DFT results

WC predicts that Fe2 Ge1 Mn1 (#123) has a volume per atom of 11.7 A^3/atom.
DFT (r2SCAN) gives Ga5 Pd1 Zr1 (#123) a volume per atom of 17.3 A^3/atom.
DFT (r2SCAN) predicts that RbTl3I4 (Cmmm) has a volume per atom of 45.5 A^3/atom.
When unstrained Se (P3121) is measured, the volume is 27.26 Å³/atom (diffraction). HSE06+D3 gives t-elemental selenium (under uniaxial strain of +1.5% in the [1-100] direction) a volume per atom of 29.8 A^3/atom.
hybrid DFT (HSE06) gives Mg1 O4 Sn1 Zn1 (#74) a volume per atom of 11.5 A^3/atom.
DFT (r2SCAN) gives Ir1 La1 Pt1 Si2 (#129) a volume per atom of 17.9 A^3/atom.
DFT (r2SCAN) predicts that Y5GeSe4 (Immm) has a volume per atom of 24.3 A^3/atom.
r2SCAN+SOC gives Ge1 Zr2 (#140) a volume per atom of 20.0 A^3/atom.
PET-OMat-S (machine-learned potential) gives As4 Ga5 Sb1 (#82) a volume per atom of 25.0 A^3/atom.
DFT-PBEsol gives Au1 Hf1 Pt2 (#139) (biaxial ε∥ = -0.5%, (001) plane) a volume per atom of 16.3 A^3/atom.
DFT (r2SCAN) gives ScPdSi (Pnma) a volume per atom of 16.5 A^3/atom.
In experiments on unstrained C4H3N3 (Pc), the volume is 10.74 Å³/atom (158 K, diffraction). HSE06+D3 gives C4H3N3 (#7) (under uniaxial strain of +4.5% in the [001] direction) a volume per atom of 11.0 A^3/atom.
HSE06+D3 gives C3ClN (P21/m) a volume per atom of 19.1 A^3/atom.
GFN1-xTB (tight binding) gives Ge1 Si3 (#10) a volume per atom of 22.5 A^3/atom.
r2SCAN+rVV10 gives Ce1 Cl6 H2 (#15) a volume per atom of 24.2 A^3/atom.
r2SCAN+rVV10 gives Se1 Sn1 Sr2 Te3 (#40) a volume per atom of 35.3 A^3/atom.
DFT (r2SCAN) predicts that Al1 As4 Ga2 In1 (#25) (biaxial ε∥ = +0.8%, (100) plane) has a volume per atom of 24.4 A^3/atom.
BEEF-vdW gives Hf3 O1 Zr1 (#221) a volume per atom of 18.5 A^3/atom.
DFT (r2SCAN) predicts that K1 Na1 O3 Se1 (#164) has a volume per atom of 15.7 A^3/atom.
r2SCAN+rVV10 gives Ag1 Pa1 Pb2 S5 (#36) a volume per atom of 24.8 A^3/atom.
r2SCANh predicts that Be4 Ga2 Ge3 N10 Si1 (#5) has a volume per atom of 9.4 A^3/atom.
CHGNet 0.3.0 (machine-learned potential) gives Al2 B1 In1 N4 (#111) (biaxial ε∥ = +3%, (001) plane) a volume per atom of 10.6 A^3/atom.
rVV10 gives S1 Se6 Sn4 Te1 (#156) a volume per atom of 27.3 A^3/atom.
DFT (r2SCAN) predicts that BiVCl6 (R-3) (-1% uniaxial strain along [0001]) has a volume per atom of 25.0 A^3/atom.
hybrid DFT (HSE06) gives Fr2 Li1 Na1 S2 (#115) a volume per atom of 29.7 A^3/atom.
hybrid DFT (HSE06) gives AgHg2GaS4 (I-42m) a volume per atom of 23.9 A^3/atom.
DFT (r2SCAN) gives Rb1 Sc1 Te2 (#194) a volume per atom of 34.3 A^3/atom.
As measured, Cu1 Zn1 (Pm-3m) has a volume of 12.77 Å³/atom (diffraction). DFT-PBEsol gives Cu1 Zn1 (#187) a volume per atom of 12.3 A^3/atom.
r2SCAN+rVV10 predicts that Ba4AgInI2 (P2/m) has a volume per atom of 43.9 A^3/atom.
DFT (r2SCAN) predicts that Au1 Ba6 Ni1 Pd2 (#146) has a volume per atom of 40.2 A^3/atom.
DFT (r2SCAN) gives Au5 Cr1 (#164) a volume per atom of 17.2 A^3/atom.
hybrid DFT (HSE06) gives LiSr3Y3Sn5O18 (P21/m) a volume per atom of 12.5 A^3/atom.